L21 ScAg2In
functional: GGA-PBEsol
density: 8.372 g/cm³
mean distance to the nearest neighbour: 2.892 Å
lattice constant a: 6.679 Å
mean distance from the In site to its 8 nearest neighbours: 2.892 Å
lab value: a = 6.72 Å (diffraction)

Bi12PoO20 (space group No. 197)
functional: r²SCAN
density: 9.16 g/cm³
energy above competing phases: 23 meV/atom
cohesive energy: 3.86 eV/atom

ordered Ge0.5Si2.5N4 (space group No. 6), biaxial ε_∥ = +1.6%, (010) plane
functional: HSE06@PBE
computed smallest direct gap: 5.629 eV

SrAu (space group No. 221), wavelength: 633, thickness: 10
functional: GGA-PBEsol
yellowness b*: 6
chroma C*: 16
share of sunlight that a flat surface absorbs: 40 %
transmittance of daylight through a film 10 nm thick: 61 %
width of the hyperbolic range of photon energy: 0.00 eV
contrast of the reflectance between polarisations at 633 nm: 0 points

La3AlBr3 (space group Pm-3m)
functional: r2SCAN+rVV10
energy of formation: -1.50 eV per atom

Ta6CN2 (space group No. 149)
functional: r²SCAN
volume: 13.5 Å³ per atom

GeSiO4 (space group P21), (100) surface, 4.4 Å film
functional: LAK
surface electron affinity: 3.70 eV

Pt-terminated Pt/Re bilayer on Ir(111) at 50 °C and an imposed strain ε = +2%
functional: VASP (RPBE)
lowest exchange energy with the second layer: 0.61 eV
CO adsorption energy: -1.13 eV
C-O stretch of atop CO: 2066 cm⁻¹

CoNiSi4 (space group No. 123)
functional: phonons alone in PBEsol, at 300 K
mean free path of electrons at 300 K: 21.9 nm

FeCrO4F (space group No. 15)
functional: r2SCAN+U
spin polarisation of a current along its best direction: 0.0 %
largest altermagnetic splitting: 0.00 eV
mean altermagnetic splitting: 0.000 eV
lead of the best altermagnetic order over the best other: -1.4 meV per magnetic atom

Co4Ge2P7S3 (space group P1)
functional: r²SCAN
centre of the filled Co d states: -2.65 eV

W2Mo2ReC5 (space group No. 5), treated as non-magnetic
functional: GGA-PBE
density: 12.91 g/cm³
cohesive energy: 7.77 eV/atom
states at Fermi level: 0.15 per eV per atom

Cs3AlCl6 (space group No. 225)
functional: r2SCAN+rVV10
density: 3.19 g/cm³
energy above competing phases: 52 meV/atom
cohesive energy: 3.57 eV/atom

gallium antimonide-I, biaxial ε_∥ = +1%, (001) plane
functional: GGA-PBEsol
bulk modulus: 49 GPa
lab value: unstrained GaSb (F-43m): bulk modulus = 56.5 GPa

KNbCl6 (space group F-43m)
functional: r2SCAN+rVV10
net moment: 0.00 μB per atom

KSrHg2 (space group No. 123)
functional: r²SCAN
density: 6.45 g/cm³
energy above competing phases: 67 meV/atom
cohesive energy: 1.25 eV/atom
states at Fermi level: 0.93 per eV per atom

NiBrCl (space group No. 160)
functional: GGA-PBE
largest atomic moment: 1.44 μB
magnetisation: 0.00 T
lead of parallel spins over the best other order: -1 meV per magnetic atom

C15 ScNi2
functional: PET-OMAD-S (machine-learned potential)
volume: 13.2 Å³ per atom
lab value: volume = 13.72 Å³/atom (diffraction)

H3IO3·H2O (space group P21)
functional: r2SCAN+D4
field gradient Vzz at I: -174.81 10²¹ V/m²
asymmetry η of the gradient at I: 0.15
frequency of ¹²⁷I's highest NQR line: 868.6 MHz

CsCdSbTe2S (space group No. 36)
functional: HSE
computed least direct gap: 1.55 eV

LuBr3 (lutetium bromide) (space group No. 148)
functional: optB86b-vdW
density: 5.29 g/cm³
lab value: density = 5.17 g/cm³ (rhombohedral)

RuReBr2Cl4 (space group No. 12)
functional: r2SCAN+rVV10
largest atomic moment: 1.58 μB
magnetisation: 0.00 T

TlLaBrCl3 (space group Pmc21)
functional: r2SCAN+rVV10
static permittivity: 14.5

La6LuSc (space group No. 25), superlattice, 1/1 stacking
functional: GGA-PBEsol
computed band gap: 0.00 eV

Fe4NiP (space group No. 124)
functional: r²SCAN
net moment: 1.86 μB per atom

YNbB4 (space group No. 191)
functional: r²SCAN
phonon-limited resistivity at 300 K along the best direction: 7.00 μΩ cm
ratio of the highest to the lowest resistivity by direction: 2.10
phonon-limited resistivity at 77 K by Ziman's formula in r2SCAN: 0.46 μΩ cm
rise of the phonon-limited resistivity with temperature at 300 K in r2SCAN: 0.515 % per K
Drude lifetime of the electrons at 300 K in r2SCAN: 28.1 fs
plasma energy in r2SCAN: 4.53 eV

CoPt3 (space group Pm-3m)
functional: r²SCAN
density: 18.44 g/cm³
cohesive energy: 5.58 eV/atom
states at Fermi level: 0.79 per eV per atom

LaTcGe (space group No. 129)
functional: r²SCAN
volume: 22.7 Å³ per atom

hcp cadmium
functional: GGA-PBEsol
lattice constant a: 2.965 Å
lattice constant c: 5.486 Å
density: 8.936 g/cm³
mean distance to the nearest neighbour: 2.965 Å
lab value: a = 2.98, c = 5.62 Å (hexagonal), density = 8.69 g/cm³ (hcp, 293 K)

CeTi2O6 (space group P-31m)
functional: r²SCAN
electronic permittivity: 6.48
lowest optical vibration at Γ: 25 cm⁻¹
highest vibration at Γ, with the longitudinal shift: 725 cm⁻¹
width of negative permittivity between 30 and 330 cm⁻¹: 81 cm⁻¹
lowest polar vibration: 142 cm⁻¹

GaAs incorporating 25% GaP and 10^17 zinc atoms per cm³, grown at 500 °C with anion share 0.7 under a hydrogen pressure of 10^−1 bar and subsequently heat-treated at 475 °C
functional: our DFT code (r2SCAN)
log10 of the holes per cm³: 16.98
supersaturation: -0.950 eV

Heusler ScPd2Sn (space group Fm-3m)
functional: LDA
density of states within about 0.2 eV of the Fermi level: 0.478 states/eV per atom
mean Fermi velocity: 4.890 10⁵ m/s
shear modulus (Hill average): 35.84 GPa
Young's modulus (Hill average): 99.80 GPa
elastic constant C11: 171.1 GPa
elastic constant C12: 146.4 GPa